DFT results

crystal, space group, system, method, remark, result, experiment
monoclinic barium strontium calcium selenide (Ba2SrCaSe4), P2/m, free holes, r2SCAN with spin–orbit coupling, -, thermoelectric power at 600 K and a carrier density of 1e+18 cm⁻³ 611 uV/K; thermoelectric power at 600 K and a carrier density of 1e+19 cm⁻³ 414 uV/K; thermoelectric power at 600 K and a carrier density of 1e+20 cm⁻³ 226 uV/K; thermoelectric power at 600 K and a carrier density of 1e+21 cm⁻³ 90 uV/K, -
rhombohedral gallium chromium oxide (Ga2Cr3O12), R-3, -, r2SCAN meta-GGA, -, bulk modulus B 33 GPa, -
monoclinic In4Al3P6Sb, Cm, [001]–[010] shear strain: +4.5%, GW (G0W0@PBEsol), -, calculated VBM–CBM gap 1.61 eV, -
trigonal PoAsBr, P3m1, -, HSE06+D3(BJ), -, formation energy per atom -0.30 eV per atom, -
amorphous B59N30H11 at 1.821 g/cm³, -, -, r2SCAN+rVV10, a learned potential made the glass, average Born effective charge of B 1.11 e; average Born effective charge of H -0.15 e; average Born effective charge of N -2.12 e, -
tetragonal Ag17PdZn2Al4 intermetallic, I4mm, -, GGA-PBEsol, -, electronic DOS in a window of about ±0.4 eV centered on the Fermi energy 0.311 states/eV per atom, -
triclinic PbV2(P2O7)2, P-1, -, HSE06 hybrid DFT, -, calculated smallest direct gap 3.24 eV; calculated band gap including spin-orbit coupling 3.18 eV, -
monoclinic silver zinc palladium fluoride (Ag2ZnPdF6), P21/c, -, r2SCAN meta-GGA, -, modulus of elasticity in shear 16.8 GPa; Young's modulus E 46.7 GPa; Poisson's ratio (μ) 0.39; mass density 6.21 g/cc; B 62.6 GPa; elastic anisotropy (universal index) 2.3, -
trigonal CaMg2PAs, P3m1, -, DFT-LDA, -, V/N 21.3 Å³/atom, -
LaPd3(110)/Bi2O2Se(103) interface, -, -, r2SCAN+rVV10, -, shortest interatomic distance across the interface 2.29 Å; interfacial dipole -0.30 eV, -
Ta14VW, Cmmm, -, r2SCAN meta-GGA, -, avg. Bader charge (Ta) 0.04 e; avg. Bader charge (V) 0.44 e; avg. Bader charge (W) -1.06 e, -
tetragonal CaSc2Au3 intermetallic, P4/mmm, using the CaY2Au3 cell parameters, HISS, -, calculated VBM–CBM gap 0.00 eV, -
monoclinic barium phosphide (Ba3P14), P21/c, -, r2SCAN meta-GGA, -, Fröhlich polaron constant α of conduction electrons 1.93; conduction-band polaron binding energy 28 meV; m*_pol (electron) 1.1 m0; Fröhlich α (holes) 2.54; hole polaron binding energy 37 meV; polaronic hole mass 2.3 m0, -
monoclinic AgBi2S3Cl, P21/m, under biaxial strain of +1% in the (001) plane, GGA-PBEsol, -, strain energy E_s 0.661 meV per atom; ⟨σ_∥⟩ (tension positive) 0.574 GPa, -
Ho5Bi3, Pnma, -, r2SCAN+rVV10, -, electronic density of states at the Fermi level N(E_F) 0.66 per eV per atom, -
D019 ZrNi3, -, compare: elements, GGA-PBEsol, -, volume V from the PBE functional revised for solids (PBEsol) 12.62 Å³/atom; PBEsol formation energy -0.493 eV per atom, volume 13.13 Å³/atom (diffraction)
orthorhombic NiCu3Al4 intermetallic, Cmmm, -, vdW-DF2, doubtful: it includes the strain energy of another functional's geometry, formation energy per atom -0.23 eV per atom, -
triclinic potassium uranium oxide (K4UO5), P-1, -, r2SCAN meta-GGA, -, modulus of elasticity in shear 24 GPa; Young's modulus E 61 GPa, -
orthorhombic HgCd2Te2Se, Cmc21, CB electrons, HSE06 with spin–orbit coupling, -, thermoelectric power at 900 K and a carrier density of 1e+18 cm⁻³ -314 uV/K; thermoelectric power at 900 K and a carrier density of 1e+19 cm⁻³ -146 uV/K, -
monoclinic In2GaAs2P, Cm, -, GGA-PBEsol, -, V/N 25.3 Å³/atom, -
Ba2SrCa3As6, R32, -, DFT-LDA, -, shear sound speed (polycrystalline) 2.419 km/s; elastic-constant Debye temperature T_D 262.2 K, -
rhombohedral Y2Ir3Cu intermetallic, R-3m, -, GGA-PBEsol, -, mass density 13.30 g/cc; mean nearest-neighbour (NN) spacing 2.709 Å; cell parameter a 5.361 Å; c-axis lattice parameter 12.31 Å; average Ir-site bond length (6 nearest neighbors) 2.644 Å, -
stannite Cu2HgGeS4, -, under biaxial strain of -0.5% in the (110) plane, r2SCAN meta-GGA, -, lowest optical phonon frequency at Γ (imaginary shown as negative) 43.02 cm-1, -
rhombohedral zinc indium gallium oxide (ZnInGaO4), R3m, "O vacancy (V_{O}), Wyckoff 3a (0, 0, 0.36), at the chemical potential limit that most favors the defect", r2SCAN with HSE06 band edges, further charges may be stable, formation energy in the +2 charge state with the Fermi level at the valence band maximum -3.92 eV; formation energy in the +1 charge state with the Fermi level at the valence band maximum -1.06 eV; formation energy in the 0 charge state with the Fermi level at the valence band maximum 1.44 eV, -
rhombohedral BSiAsN4, R3, -, HSE03, -, calculated minimum direct band gap 5.456 eV, -
AgGaPo2, P3m1, -, r2SCAN+rVV10, -, bulk modulus B 40 GPa, -
amorphous Ge20Sb27Se53, -, -, r2SCAN with HSE06's shift, a learned potential made the glass, refractive index (1550 nm) 3.334, -
rhombohedral Gd2GeAt2, R-3m, -, r2SCAN+rVV10 shifted to the HSE06 gap, -, ordinary refractive index at 589 nm 2.29; index of refraction for c-polarized light (589 nm) 3.56, -
C14H11NO, P21, -, r2SCAN+rVV10, -, avg. Bader charge (C) 0.08 e; avg. Bader charge (H) 0.11 e; avg. Bader charge (O) -1.23 e; avg. Bader charge (N) -1.15 e, -
PtPd2Al, Fmmm, +2% uniaxial strain along [100], r2SCAN meta-GGA, -, distance from palladium to the furthest atom in its first coordination sphere 3.034 Å; mean strain normal to the load axis -0.915 %, -
tetragonal Fe2CuGa intermetallic, P4/mmm, -, r2SCAN meta-GGA, -, partial DOS of Fe 3d states at E_F per eV and Fe atom 0.57; partial DOS of Cu 3d states at E_F per eV and Cu atom 0.12; partial DOS of Ga 4s states at E_F per eV and Ga atom 0.030; partial DOS of Ga 4p states at E_F per eV and Ga atom 0.28, -
hexagonal RbSc3Zr4B12O2, P-6m2, -, r2SCAN meta-GGA, -, V/N 11.0 Å³/atom, -